First-principles data

We ran HSE06+D3 on monoclinic Cu2CdSnTeSe3 in Cm, No. 8 and found that its ΔHf is -0.39 eV atom⁻¹. When cubic YScGaAl in F-43m, No. 216 is calculated with r²SCAN, the Im ε_inter at ħω = 0.5 eV is 7.3, the Im ε_inter at ħω = 0.75 eV is 12, the Im ε_inter at ħω = 1 eV is 25, the Im ε_inter at ħω = 1.25 eV is 34, the Im ε_inter at ħω = 1.5 eV is 38 and the Im ε_inter at ħω = 2 eV is 27. We ran r²SCAN on tetragonal TaMo7 in P4/mmm, No. 123 (-1.6% uniaxial strain along [110]) and found that its average lateral strain is 0.388 %. We ran HSE06 + spin-orbit coupling on holes in MgZn3W4O16 in P2 and found that its peak relaxation-time-normalized power factor at 300 K is 14 ×10¹⁰ W/(m K² s), its peak relaxation-time-normalized power factor at 600 K is 21 ×10¹⁰ W/(m K² s) and its peak relaxation-time-normalized power factor at 900 K is 23 ×10¹⁰ W/(m K² s). When monoclinic Y2AuGa2 in C2/m, No. 12 is calculated with r²SCAN, the Bader volume averaged over Y sites is 16.8 Å3, the Bader volume averaged over Au sites is 27.9 Å3 and the Bader volume averaged over Ga sites is 24.1 Å3. We ran HSE06 + spin-orbit coupling on free carriers (electrons) in hexagonal Ba7Cl2F12 in P-6, No. 174 and found that its peak relaxation-time-normalized power factor at 300 K is 3.4 ×10¹⁰ W/(m K² s), its peak relaxation-time-normalized power factor at 600 K is 9.1 ×10¹⁰ W/(m K² s) and its peak relaxation-time-normalized power factor at 900 K is 14 ×10¹⁰ W/(m K² s). When orthorhombic Ba3CuAu3 in Imm2, No. 44 is calculated with r²SCAN, the partial DOS of Ba 5d states at EF per eV and Ba atom is 0.88, the partial DOS of Cu 3d states at EF per eV and Cu atom is 0.062 and the partial DOS of Au 5d states at EF per eV and Au atom is 0.044. When HfNb3V2N6 in P3m1 is calculated with GGA-PBEsol, the softest optical mode frequency at q = 0 (negative if unstable) is 76.71 cm-1, the basal-plane ρe-ph at 300 K is 23.32 μΩ·cm, the ρc (phonon-limited, 300 K) is 60.77 μΩ·cm, the total EPC strength λ is 0.251 and the electron mean free path (EMFP) at 300 K is 7.489 nm. When cubic Sm3Sb5O12 in I-43m, No. 217 is calculated with r²SCAN, the calculated density is 6.35 g/cc and the signed distance to the hull of all other phases (positive above) is -49 meV per atom. We ran r²SCAN on rhombohedral Ti3V3Pt2 in R32, No. 155 and found that its B0 is 184 GPa. We ran r²SCAN on rhombohedral LaPdPt2 in R-3m, No. 166 and found that its Im ε_inter at ħω = 3 eV is 16 and its Im ε_inter at ħω = 5 eV is 8.2. We ran r²SCAN with HSE06 band edges on N(O) in monoclinic BiSb3O9 in P21/m, No. 11 (site 4f at 0.27 0.54 0.47, in equilibrium with the phases into which the crystal would decompose) and found that its defect formation energy at mid-gap is 4.15 eV. We ran r²SCAN+rVV10 and PBEsol+U on monoclinic Cs2MnP2Se6 in P21/c, No. 14 and found that its static dielectric constant ε0 is 8.8. When orthorhombic K2CuNbS4 in Fddd, No. 70 is calculated with r²SCAN+rVV10 shifted to the HSE06 gap, the refractive index at 589 nm for light polarized along a is 2.53, the refractive index for 589 nm light polarised parallel to the b-axis is 2.31 and the refractive index n in the crystallographic c direction at λ = 589 nm is 2.24. When zinc-blende MgSe is calculated with at 0 K, r²SCAN, the largest clamped electro-optic coefficient is 0.15 pm/V, the largest clamped electro-optic figure of merit n³r/ε with ε along the field is 0.20 pm/V and the constant-strain EO figure of merit n³r in the most favorable direction is 1.4 pm/V. When K2PbBi2 in C2/m is calculated with r²SCAN+rVV10, the volume per atom is 37.8 Å³ per atom. When orthorhombic Mg2GeO4 in Imma, No. 74 (at 12 GPa) is calculated with GGA-PBEsol (remark: without LO-TO splitting), the highest-frequency Γ mode without LO–TO splitting is 831 cm-1. Experiment gives Mg2GeO4 (Fd-3m) at ambient pressure a highest zone-centre phonon of 777 cm⁻¹ (powder, Raman). We ran r²SCAN+rVV10 on monoclinic C10H18N2O3 in P21, No. 4 and found that its volume per atom is 8.1 Å³ per atom. We ran r²SCAN+rVV10 on monoclinic In2GeSe4 in C2/m, No. 12 and found that its per-atom electron population of the occupied In(5s) states is 1.0, its occupied In 5s band centre relative to the VBM is -6.23 eV, its per-atom electron population of the occupied In(5p) states is 1.6, its per-atom electron population of the occupied Ge(4s) states is 1.9, its occupied Ge 4s band centre relative to the VBM is -6.93 eV and its per-atom electron population of the occupied Ge(4p) states is 1.9. We ran r²SCAN + spin-orbit coupling on holes in hexagonal ScGaO3 in P63cm, No. 185 and found that its Seebeck coefficient at 900 K and a carrier concentration of 1e+18 cm⁻³ is 867 μV/K, its Seebeck coefficient at 900 K and a carrier concentration of 1e+19 cm⁻³ is 669 μV/K, its Seebeck coefficient at 900 K and a carrier concentration of 1e+20 cm⁻³ is 470 μV/K and its Seebeck coefficient at 900 K and a carrier concentration of 1e+21 cm⁻³ is 272 μV/K. When monoclinic Sr4AgAuO4F2 in C2/m, No. 12 is calculated with mBJ, the hole effective mass mh* harmonically averaged over directions is 2.027 m_e. We ran r²SCAN on monoclinic Ag4ScF7 in C2/m, No. 12 and found that its E_hull is 60 meV per atom, its cohesive energy Ec is 3.94 eV atom⁻¹ and its calculated density is 5.67 g/cc. We ran HSE on the (101) surface of Ca4InSb in P4/mmm (4.3 Å film) (remark: doubtful: this k-mesh is coarse for a metal) and found that its surface ionisation energy is 2.55 eV. We ran r²SCAN on monoclinic Co2Rh in C2/m, No. 12 and found that its elastic tensor component C11 is 318 GPa, its elastic tensor component C12 is 137 GPa, its elastic tensor component C13 is 176 GPa, its elastic tensor component C22 is 258 GPa, its elastic tensor component C23 is 200 GPa and its elastic tensor component C33 is 330 GPa. When rhombohedral Li4OF2 in R-3m, No. 166 is calculated with r²SCAN, the volume per atom is 8.9 Å³ per atom. When tetragonal Li6MnS4 in P42/nmc, No. 137 is calculated with r²SCAN shifted to the HSE06 gap, the zero-frequency electronic refractive index is 1.97, the electronic contribution to the dielectric constant is 3.86, the refractive index n (λ = 589 nm) is 2.02, the birefringence in the long-wavelength limit is 0.033, the birefringence Δn at 589 nm is 0.039 and the Abbe no. is 25. When triclinic C10H6CoN6NaO8 in P-1, No. 2 is calculated with r²SCAN+rVV10, the E_hull is 346 meV per atom, the cohesive energy Ec is 5.07 eV atom⁻¹ and the calculated density is 2.12 g/cc. We ran r²SCAN on tetragonal Li2GaH5 in I41/amd, No. 141 and found that its E_hull is 31 meV per atom, its cohesive energy Ec is 2.42 eV atom⁻¹ and its calculated density is 1.77 g/cc. We ran r²SCAN with HSE06 band edges on O(Sb) in orthorhombic ZnSb (in the growth that favours it most) and found that its defect formation energy of the +1 charge state for EF at the valence band edge is 2.44 eV, its defect formation energy of the 0 charge state for EF at the valence band edge is 2.36 eV, its defect formation energy of the -1 charge state for EF at the valence band edge is 2.37 eV, its defect formation energy of the -2 charge state for EF at the valence band edge is 2.38 eV and its defect formation energy of the -3 charge state for EF at the valence band edge is 2.42 eV. When LaCu4Ag8 in I4/mmm is calculated with r²SCAN, the nearest-neighbour Cu–Cu distance is 2.58 Å, the shortest Cu–Ag bond length is 2.66 Å, the nearest-neighbour Ag–Ag distance is 2.78 Å and the shortest La–Ag bond length is 3.23 Å. We ran r²SCAN on tetragonal Rb2TlZrOF5 in I4mm, No. 107 and found that its hole effective mass mh* in the (001) plane is 7.7 m_e and its m*h,∥c is 0.37 m_e. When monoclinic Ca2GaRuO6 in P21/c, No. 14 is calculated with r²SCAN, the mean Ru spin moment together with the spin it induces in its surroundings is 3 μ_B.